Simulation summary

We ran r²SCAN on Li4TmY3Se8 (R-3m, rhombohedral) and found that its V/N is 23 Å3/atom.
We ran GGA-PBEsol on Ta5Cr2 (C2/m, monoclinic) (using the Ta5Mo2 cell parameters) and found that its calculated band gap is 0.0 eV.
We ran r²SCAN on BaRhPdAs2 (I-4m2) and found that its ΔH_f is -0.8 eV per atom.
We ran GGA-PBEsol on Zn5SeTe4 (I-4m2, tetragonal) and found that its lowest optical-branch frequency at the BZ center (negative for an imaginary mode) is 42.52 cm^-1.
We ran HSE on SnV3O9 (Cc, monoclinic) and found that its electronic contribution to the dielectric constant is 3.91, its n is 1.98, its optical anisotropy Δn is 0.082, its sub-gap reflectivity R is 0.108 and its electronic polarizability is 24.7 Å³ per formula unit.
We ran r²SCAN+U+rVV10 on NaIn2VCl6 (Pnnm, orthorhombic) and found that its ΔH_f is -1.4 eV per atom.
When Y2S6O21 (P-1, triclinic) is calculated with r²SCAN shifted to the HSE06 gap, the principal refractive index at 589 nm (34° from a) is 1.64, the n at 589 nm along the indicatrix axis 28° from the crystallographic c axis is 1.64 and the n(589 nm) at 17° from the b axis is 1.66.
When CuMnVO4 (Cmcm) is measured, the Néel temperature is 20 K (for Mn, roughly, of the Mn moments, by magnetic susceptibility and heat capacity). We ran r²SCAN+U on CuMnVO4 (Cmcm, orthorhombic) and found that its Néel point is 20 K, its magnetic ordering temperature in the mean-field approximation is 38 K, its Curie–Weiss temperature is -21 K, its magnon band width is 4.1 meV, its maximum spin-wave velocity is 1.4 km s⁻¹ and its slowest spin-wave velocity v_sw is 0.63 km s⁻¹.